Calculated properties

| crystal | space group | system | theory | volume [A^3/atom] | experiment |
|---|---|---|---|---|---|
| MgNi$_{2}$Ir | Cmmm, no. 65 | - | DFT-r2SCAN | 12.6 | - |
| TlSiP | R3m, no. 160 | - | DFT-PBEsol | 24.4 | - |
| CsAgAu$_{2}$Se$_{2}$ | C2/m, no. 12 | - | DFT-PBEsol | 30.6 | - |
| Sc$_{5}$Rh$_{4}$Cu | P4/mmm, no. 123 | - | DFT-r2SCAN | 16.6 | - |
| BaSrH2N2 | Amm2 | - | DFT-r2SCAN | 16.7 | - |
| Ga$_{7}$PSb$_{6}$ | I-4m2, no. 119 | - | DFT-r2SCAN | 27.5 | - |
| CdInGaSnAs$_{4}$ | I-4, no. 82 | - | rev-vdW-DF2 | 28.1 | - |
| Co4PtAl5 | P4/mmm | +0.8% biaxial strain in the (001) plane | SG4 | 12.0 | - |
| TiTaCu | P4/nmm, no. 129 | at 6 GPa | SevenNet-l3i5 (machine-learned potential) | 15.4 | - |
| Sn$_{6}$SiC | P3m1, no. 156 | - | r2SCAN+rVV10 | 27.9 | - |
| CaScAg$_{4}$ | Cmmm, no. 65 | - | DFT-r2SCAN | 20.0 | - |
| SbSBr | Pnma, no. 62 | - | DFT-r2SCAN | 28.4 | volume 26.75 Å³/atom (diffraction) |
| Fe$_{5}$Al$_{6}$ | Immm, no. 71 | +1% biaxial strain in the (010) plane | DFT-PBEsol | 12.8 | - |
| ZnBe3Te4 | P-4m2 | - | DFT-r2SCAN | 24.1 | - |
| Ba$_{3}$Cu | Cmmm, no. 65 | - | r2SCAN+rVV10 | 52.0 | - |
| KBC | P6$_{3}$/mmc, no. 194 | - | PET-OMAD-S (machine-learned potential) | 11.3 | - |
| Ca$_{5}$NbO$_{6}$ | C2/m, no. 12 | - | MS-PBEl | 13.5 | - |
| Sr$_{2}$MnAs$_{2}$ | Ibam, no. 72 | - | r2SCAN+rVV10 | 26.9 | - |
| Mg4Pt3Hg | P4/mmm | - | PET-OMat-S (machine-learned potential) | 17.0 | - |
| Ag2HgSiS2Te2 | Fmm2 | - | HSE12+SOC | 27.3 | - |
| Sr$_{3}$Cu$_{2}$In$_{4}$ | C2/m, no. 12 | - | DFT-PBEsol | 26.1 | - |
| ordered Sn$_{0.5}$Ge$_{0.5}$Se$_{0.125}$S$_{0.125}$Te$_{0.75}$ | P-1, no. 2 | -1.2% biaxial strain in the (001) plane | DFT-r2SCAN | 27.6 | - |
| C$_{10}$H$_{14}$ClN$_{3}$O$_{2}$ | Cc, no. 9 | - | r2SCAN+rVV10 | 9.1 | - |
| MgRh$_{2}$Te | P4/mmm, no. 123 | - | DFT-r2SCAN | 16.1 | - |